Simulation summary

1. CuPt-ordered In2AsP, calculated at 300 K: r2SCAN+rVV10 lattice thermal conductivity 32 W/(m K), isotopically pure lattice thermal conductivity 32 W/(m K), lattice thermal conductivity in 100 nm grains 8.1 W/(m K), lattice thermal diffusivity 22 mm²/s, isochoric heat capacity 1.44 MJ/(m³ K), heat capacity weighted anharmonic linewidth percent of frequency 0.76
2. VW2CN2 (C2), 5 GPa: PET-OMat-S (machine-learned potential) lowest optical phonon at the zone centre (negative if imaginary) 224.6 cm⁻¹
3. Ag3Ni(PO4)2 (C2/m): r2SCAN+U field gradient Vzz (Ni) -0.67 ×10²¹ V/m², field gradient's asymmetry (Ni) 0.44, quadrupole coupling size (Ni) 2.63 MHz, highest NQR line (Ni) 1.36 MHz, field gradient Vzz (P) -0.52 ×10²¹ V/m², field gradient's asymmetry (P) 0.85
4. anhydrite (calcium sulfate) (Cmcm), calculated at 600 K: r2SCAN frequency below which heat is carried in 100 nm grains (90%) 234 cm-1
5. AuAsSe (Pca21): r2SCAN+rVV10 bulk modulus 44 GPa
6. zinc sulfide (ZnS) (P3m1): r2SCAN highest phonon frequency 343 cm-1, mean phonon frequency 213 cm-1, Debye temperature of the mean phonon frequency 409 K, widest phonon gap 64 cm-1, zero point energy 39.6 meV/atom, isochoric specific heat at 298 K 0.462 J/(g K); vs experimental value: ZnS (phase not stated): Debye temperature = 325 K (high-temperature limit)
7. La2GeWO8 (I-4): r2SCAN electron density of states mass 5.1 m_e, effective density of conduction states at 300 K 2.9e+20 per cm³, distance to the next conduction band 0.57 eV, hole mass 5.3 m_e, hole density of states mass 14 m_e, effective density of valence states at 300 K 1.3e+21 per cm³
8. Ni5PdTe12 (C2/m): r2SCAN+rVV10 electrons per atom (filled shells, Te 5p) 4.2, band centre from the Fermi level (filled shells, Te 5p) -3.55 eV
9. Fe2Ni9Sn (P4/mmm): r2SCAN bulk modulus 200 GPa
10. β-indium monoselenide, 2 GPa: HSE06+D3 calculated smallest direct gap 1.276 eV; vs experimental value: InSe (P63/mmc) at ambient pressure: band gap = 1.34 eV (12 K, photoluminescence)
11. Rb3Au2TlSb2 (Pm): r2SCAN+rVV10 shifted to the HSE06 gap refractive index at long wavelengths 3.28, electronic permittivity 10.8, refractive index at 589 nm 3.60, birefringence at long wavelengths 0.628, birefringence at 589 nm 0.674, onset of direct absorption at 1 per μm 1.21 eV
12. Ta2Mo2C3 (C2/m): r2SCAN bulk modulus 248 GPa